{"formula": "Sr4SiAs4", "sg": "I-42m", "case": "start: r²SCAN", "xc": "G0W0 from r²SCAN", "minimum direct band gap E_g (G0W0 on r2SCAN) [eV]": 1.78, "E_g,dir − E_g (G0W0 on r2SCAN) [eV]": 0.10}
{"formula": "Ti2CrH6 (titanium chromium hydride)", "sg": "I4/mmm", "xc": "PBE", "bulk modulus [GPa]": 157}
{"formula": "Ti2NbCN2", "sg": "I4/mmm", "xc": "PET-MAD-S 1.6 (machine-learned potential)", "frequency of the lowest Γ-point optical mode (negative values denote imaginary frequencies) [cm-1]": 170.9}
{"formula": "rhombohedral AgSbTe2", "xc": "PBEsol", "formation enthalpy [eV/atom]": -0.08, "experiment": "AgSbTe2 (Fm-3m): formation enthalpy = -44.5 kJ/mol (298 K, EMF)"}
{"formula": "TiGa2", "sg": "P6/mmm", "xc": "PBE", "electronic DOS in a window of about ±0.2 eV centered on the Fermi energy [states/eV per atom]": 0.880, "average Fermi velocity [10⁵ m/s]": 2.697, "degree of spin polarisation around E_F [%]": 28.42, "maximum spin magnetic moment on a single atom [μB]": 0.229}
{"formula": "rhombohedral NiF3", "sg": "R-3c", "xc": "r²SCAN", "magnetic moment [Bohr magnetons per atom]": 0.25}
{"formula": "DyHS", "sg": "P-6m2", "xc": "HSE06", "remark": "4f levels left out", "calculated minimum direct band gap [eV]": 3.08}
{"formula": "TeSe2", "sg": "C2", "case": "gap: own, wavelength: 589, thickness: 500", "xc": "an independent-particle absorption spectrum (r²SCAN, shifted to r²SCAN+D4's gap)", "calculated absorption onset offset E_onset − E_g [eV]": 0.10, "spread of the absorption onset energy E_onset between polarisations [eV]": 0.26, "absorption coefficient at 589 nm [per μm]": 39.13, "theoretical maximum solar cell efficiency for a film 500 nm thick [%]": 25.7, "refractive index at 589 nm": 4.72, "589 nm birefringence": 1.311}
{"formula": "NbIr", "sg": "Pmma", "case": "on the lattice of WIr", "xc": "PW91", "calculated E_g [eV]": 0.00, "experiment": "unstrained NbIr (phase not stated): band gap = 0 eV (a metal, no gap)"}
{"formula": "La2RhI2 (lanthanum rhodium iodide)", "sg": "R-3m", "xc": "r²SCAN+rVV10", "crystallographic density D_x [g/cm^3]": 6.12, "energy relative to the most stable decomposition products [meV per atom]": 53, "E_coh [eV/atom]": 4.72, "N(E_F) [per eV per atom]": 0.61}
{"formula": "rock-salt HfN", "sg": "Fm-3m", "case": "+1.6% uniaxial strain along [110], other dimensions held", "xc": "r²SCAN", "remark": "without LO-TO splitting", "highest-frequency Γ mode without LO–TO splitting [cm-1]": 492}
{"formula": "Lu2Ni2Zn", "sg": "Immm", "xc": "r²SCAN", "formation enthalpy [eV/atom]": -0.49}
{"formula": "cubic SrF2", "case": "-1.5% biaxial strain parallel to (110)", "xc": "WC", "volume per atom [Å^3/atom]": 15.7, "experiment": "unstrained SrF2 (Fm-3m): volume = 16.26 Å³/atom (diffraction)"}
{"formula": "LiNi2FeO4 (lithium nickel iron oxide)", "sg": "I4/mmm", "xc": "r²SCAN+U", "crystallographic density D_x [g/cm^3]": 5.65, "energy relative to the most stable decomposition products [meV per atom]": 7}
{"formula": "CaCd2P2 (calcium cadmium phosphide)", "sg": "P-3m1", "xc": "PBEsol", "frequency of the lowest Γ-point optical mode (negative values denote imaginary frequencies) [cm-1]": 76.16, "κ_l,avg (300 K) [W/m-K]": 3.500, "lattice thermal conductivity perpendicular to the c axis at 300 K [W/m-K]": 3.744, "c-axis component of the lattice thermal conductivity tensor at 300 K [W/m-K]": 3.012, "mean phonon thermal conductivity κ_ph at 300 K, excluding phonon-isotope scattering [W/m-K]": 3.549}
{"formula": "AlNb(CN2)4", "sg": "P2/c", "xc": "r²SCAN+D4", "formation enthalpy [eV/atom]": -0.34}
{"formula": "Pd3Pb", "sg": "Pm-3m", "xc": "r²SCAN", "total solar absorptance of a smooth, flat surface [%]": 34, "quasi-static Q_LSPR (−ε_1/ε_2) at 633 nm": 0.43, "R at 633 nm [%]": 71, "visible light transmittance of a film 10 nm thick [%]": 14}
{"formula": "CuTi2Se4 (copper titanium selenide)", "sg": "C2/m", "xc": "r²SCAN+rVV10", "remark": "the magnetic order is undecided", "maximum local moment m_max [μB]": 0.32, "net magnetization [T]": 0.06, "abs(P(E_F)) [%]": 56, "energy by which FM order is favored over the best competing order [meV per magnetic atom]": 0.0}
{"formula": "RbCa(NH2)3", "sg": "C2/c", "xc": "r²SCAN", "formation enthalpy [eV/atom]": -0.59}
{"formula": "BAl2P2As", "sg": "I-4m2", "xc": "HSE06@PBE", "calculated E_g^dir [eV]": 1.556}
{"formula": "GaAlSe3 (gallium aluminum selenide)", "sg": "Cmc2_1", "xc": "a calculation of effective masses (r²SCAN on HSE06+D3's structure, without spin-orbit coupling)", "minimum eigenvalue of the hole effective-mass tensor [m0]": 0.49, "largest principal effective mass of holes [m0]": 1.86, "splitting between the top two valence bands at the VBM [eV]": 0.26, "minimum interband spacing to the next-higher band over near-edge electron states [eV]": 0.47, "closest approach in energy of the top valence band to the next lower band around the VBM [eV]": 0.19, "abs(E_c↑ − E_c↓) [eV]": 0.00}
{"formula": "Bi2Ge2Se5", "sg": "P-3m1", "xc": "HSE06", "calculated minimum direct band gap [eV]": 0.79}
{"formula": "Na2AgP (sodium silver phosphide)", "sg": "Cmcm", "xc": "r²SCAN", "calculated E_g [eV]": 0.98}
{"formula": "hcp Li", "case": "+3% axial strain in the [0001] direction", "xc": "r²SCAN", "ab-plane electron-phonon resistivity at 300 K [micro-ohm cm]": 8.401, "phonon contribution to the c-axis resistivity at 300 K [micro-ohm cm]": 9.376, "electron-phonon mass enhancement parameter λ": 0.341, "electronic MFP λ_e (T = 300 K) [nm]": 12.22, "experiment": "unstrained Li (Im-3m): resistivity = 8.5 μΩ cm (273 K, ideal part, residual resistivity excluded); unstrained Li (bcc, Im-3m): resistivity = 8.55 μΩ cm (273 K); unstrained Li (phase not stated): electron–phonon coupling constant = 0.4 (recommended thermodynamic lambda)"}